Calculated properties

HSE06 run on CaBaAs₂ (P-6m2), uniaxial strain ε = +2% along [1-100] finished: average transverse strain = -0.516 %
r2SCAN+U+rVV10 run on Mo₂Br₈Cl (C2/m) finished: electron density-of-states effective mass = 6.6 m_e, effective density of states in the conduction band at 300 K = 4.2e+20 per cm³, ΔE to next CB (same spin) = 0.58 eV, mh = 2.1 m_e, m*_DOS,h = 2.2 m_e, effective density of states in the valence band at 300 K = 8e+19 per cm³
r2SCAN run on Al₄Ni₃Mn (R-3m), (01-18) surface finished: work function = 4.69 eV
r2SCAN run on Cr₂AgYO₈ (I-4m2) finished: specific heat at constant volume at 298 K = 0.520 kJ/(kg K)
r2SCAN+rVV10 run on GaPdCa₂ (R3m) finished: enthalpy of formation = -0.55 eV atom⁻¹
r2SCAN run on Na2BeGeO4 (P21/c), (102) surface, ending in NaO over Na finished: specific surface energy = 0.75 J/m^2
r2SCAN+rVV10 run on SnInSe (P-3m1) finished: absorptive part of the interband relative permittivity at 0.5 eV = 0.68, absorptive part of the interband relative permittivity at 0.75 eV = 1.1, absorptive part of the interband relative permittivity at 1 eV = 1.8, absorptive part of the interband relative permittivity at 1.25 eV = 1.9, absorptive part of the interband relative permittivity at 1.5 eV = 1.8, absorptive part of the interband relative permittivity at 2 eV = 3.3
r2SCAN run on In₂PtIr (P4/mmm) finished: ⟨ε2^inter⟩ (800–2500 nm) = 18
r2SCAN run on Al₂La₃ (Immm), (101) surface finished: specific surface energy = 0.98 J/m^2
r2SCAN run on SnPt₂Sc₂ (P4/mbm) finished: Sc 3d orbital occupancy per atom = 1.8, band center ε_3d − EF of occupied Sc states = -2.73 eV, Pt 5d orbital occupancy per atom = 9.0, band center ε_5d − EF of occupied Pt states = -3.62 eV, Sn 5s orbital occupancy per atom = 1.5, band center ε_5s − EF of occupied Sn states = -7.69 eV
r2SCAN run on Ga₂Ca₃As₄ (Pnnm), (110) surface, As-terminated, with Ga, Ca and As beneath finished: occupied surface-state energy relative to the VBM = 0.20 eV, scalar surface stress ½ Tr f (positive if tensile) = 0.1 N/m
r2SCAN run on B20 NiSi (P213), -1.2% uniaxial strain along [001] finished: near-Fermi-level density of states (DOS, window half-width ≈ 0.2 eV) = 0.303 states/eV per atom, strain-induced change in total energy = 0.492 meV atom⁻¹, applied uniaxial stress (σ > 0 for tension) = -0.932 GPa
r2SCAN+D3(BJ) run on C₄H₅N₃O₂ (P1), at a pressure of 2 GPa finished: calculated smallest valence-to-conduction band gap at the same k-point = 2.325 eV
HSE06 run on 4H-SiC (P63mc), B on C's site next to a vacancy of Si (remark: B_C–v_Si can rearrange into a lower defect; v_Si can rearrange into a lower defect) finished: pairing energy for EF at the VBM (energy cost of separating the pair) = 2.57 eV
r2SCAN run on W₂CuN₃ (P-6m2), V_N× finished: vacancy-induced Δμ_tot = 0.00 μ_B
HSE06 run on CaCrP2O7 (P-1), (100) surface, ending in O over O, from the bulk band edges finished: surface electron affinity χ = 2.54 eV
r2SCAN run on Cr₂VC (Cmcm) finished: distance between the nearest chromium and carbon atoms = 2.06 Å, distance between the nearest vanadium and carbon atoms = 2.24 Å
HSE06 run on Zr₆MoTi₂N₃ (C2/m), uniaxial strain ε = -1% along [010] finished: near-Fermi-level density of states (DOS, window half-width ≈ 0.4 eV) = 0.523 states/eV per atom, strain-induced change in total energy = 0.896 meV atom⁻¹, applied uniaxial stress (σ > 0 for tension) = -1.508 GPa
SevenNet-l3i5 (machine-learned potential) run on SnAuY (P6₃mc) finished: mean atomic volume = 24.0 Å3/atom [observed: volume = 22.87 Å³/atom (diffraction)]
r2SCAN run on columbite calcium metaniobate, (010) surface finished: specific surface energy = 0.92 J/m^2
HSE06 with spin–orbit coupling run on CrB-type niobium monoboride, mobile holes (h⁺) finished: thermopower S with 1e+18 carriers/cm³ at 900 K = -29 μV K⁻¹, thermopower S with 1e+19 carriers/cm³ at 900 K = -29 μV K⁻¹, thermopower S with 1e+20 carriers/cm³ at 900 K = -29 μV K⁻¹, thermopower S with 1e+21 carriers/cm³ at 900 K = -31 μV K⁻¹
r2SCAN+rVV10 run on K2In(HF2)Se2 (C2221) finished: magnetization M = 0.00 Bohr magnetons per atom
r2SCAN run on ZnAg₃ (P6₃/mmc) finished: absorptive part of the interband relative permittivity at 0.5 eV = 36, absorptive part of the interband relative permittivity at 0.75 eV = 24, absorptive part of the interband relative permittivity at 1 eV = 39, absorptive part of the interband relative permittivity at 1.25 eV = 16, absorptive part of the interband relative permittivity at 1.5 eV = 8.0, absorptive part of the interband relative permittivity at 2 eV = 3.5
r2SCAN run on Ag2Cu2TiS4 (I-42m) finished: bulk modulus = 64 GPa
r2SCAN+rVV10 run on ScRbFr₂Cl₆ (Fm-3m) finished: highest Cl NQR frequency = 4.02 MHz
PBEsol run on V₂Nb₄C₃ (P31m), (10-10) surface, film thickness 18.2 Å finished: work function = 3.50 eV
r2SCAN+U run on Cu₂Ti₃WP₆O₂₄ (P1) finished: distance between the nearest phosphorus and oxygen atoms = 1.51 Å, distance between the nearest titanium and oxygen atoms = 1.89 Å, distance between the nearest copper and oxygen atoms = 1.90 Å, distance between the nearest tungsten and oxygen atoms = 1.98 Å
r2SCAN+DMFT at 600 K with a fixed double counting run on MoTi₅C₆ (C2/m) finished: share of the density of states projected onto magnetic ions at the poorer gap edge in dynamical mean-field theory (0 if there is no gap or a wide band sets it) = 0.00 %
r2SCAN run on Sr2Ca6La (P-6m2) finished: enthalpy of formation = 0.05 eV atom⁻¹
r2SCAN run on lead dioxide (I4₁/amd) finished: weighted surface energy of the Wulff shape = 0.64 J/m^2, Wulff area ratio A_{hkl}/A_total for the dominant form = 88 %, degree of flatness of the equilibrium particle shape = 1, elongation of the crystal's equilibrium form = 1.43, E_form (5 nm NP) = -0.799 eV atom⁻¹
r2SCAN run on Zn₄CuRhLa₂ (Amm2), (010) surface, Zn4CuRhLa2-terminated, with Zn4CuRhLa2 beneath finished: outward relaxation of surface Zn atoms relative to the slab center = -0.13 Å, outward relaxation of surface Cu atoms relative to the slab center = -0.03 Å, outward relaxation of surface La atoms relative to the slab center = -0.03 Å, outward relaxation of surface Rh atoms relative to the slab center = -0.12 Å
HSE06 run on NpRhSrO₆ (P-31c) finished: calculated E_gap = 1.86 eV